Simulation summary

Crystal, Symmetry, System, observed, Theory, Remark, Result
Ir₂Ta, "Cmcm, #63", -, -, PBEsol, -, lowest optical phonon at the zone centre (negative if imaginary) 112.0 cm⁻¹; electron-phonon coupling constant λ 0.512; electrons' mean free path at 300 K 3.988 nm
Mo₂TaCrO₁₀, "P4/n, #85", -, -, r²SCAN+U, -, shear modulus 60 GPa; Young's modulus 132 GPa
(011) GaNaBr₄ surface, "Pnma, #62", "top layer Br, then Br and Br, from the bulk band edges", -, HSE06, -, surface electron affinity 3.0 eV
GaSb, P42/mnm, -, "GaSb (zinc blende, F-43m): highest zone-centre phonon 225.6 cm⁻¹ (Raman scattering)", HISS, without LO-TO splitting, top optical phonon 246 cm⁻¹
a-As₄₀Se₃₂.₃Te₂₀.₇Si₇, -, -, -, r²SCAN+D3, a learned potential made the glass, formation energy -0.025 eV/atom
Ho₂O₂S, "P3̄m1, #164", at T = 600 K, -, r2SCAN, -, lattice thermal conductivity within one 100 nm grain (a) 6.0 W/(m K); lattice thermal conductivity within one 100 nm grain (b) 6.0 W/(m K); lattice thermal conductivity within one 100 nm grain (c) 3.1 W/(m K)
β-Ga₂O₃, -, Ti_Ga-Vac_Ga complex, -, HSE06, the host may rearrange around v_Ga(-2); v_Ga can rearrange into a lower defect, binding energy (positive if they attract) (Fermi level at mid-gap) 1.62 eV
Nb3AsN, Cmcm, -, -, r2SCAN, -, reflectance (450 nm) 55 %; reflectance (550 nm) 55 %; reflectance (633 nm) 57 %; reflectance (650 nm) 59 %
ScPt(110) [Pm3̄m] deposited on SiGe(110) [F4̄3m], -, -, -, r²SCAN+rVV10 with HSE06 band edges, this method failed a lab check: a barrier's change between two metals on one substrate, electron barrier 0.636 eV; hole barrier 0.373 eV
I-WCu₂S₄, "I4̄2m, #121", -, -, r2SCAN, -, energy of formation -0.6 eV per atom
SnZrNiSe₃, "Cmcm, #63", -, -, HSE06, -, computed band gap with spin-orbit coupling 0.00 eV
AlCoRu, "Cmcm, #63", (001) in-plane biaxial strain of -1.6%, -, PET-OMat-S (machine-learned potential), -, lowest optical phonon at the zone centre (negative if imaginary) 22.09 cm⁻¹
SnHgCu₂S₃Se, "Cm, #8", -, -, HSE06, -, computed smallest direct gap 0.669 eV
SnS2 on PbI2, -, -, -, HSE06 with r²SCAN's spin-orbit shift, -, computed lower sheet's gap 2.54 eV; computed upper sheet's gap 2.46 eV
Sc(OH)3, R-3, -, Sc(OH)3 (Im-3): density 2.65 g/cm³, r2SCAN, -, density 2.63 g/cm³; energy above competing phases -5 meV/atom; cohesive energy 4.86 eV/atom
Ru₂CuO₆, "P321, #150", -, -, r2SCAN, -, magnetisation 0.14 T; spin polarisation at Fermi level -48 %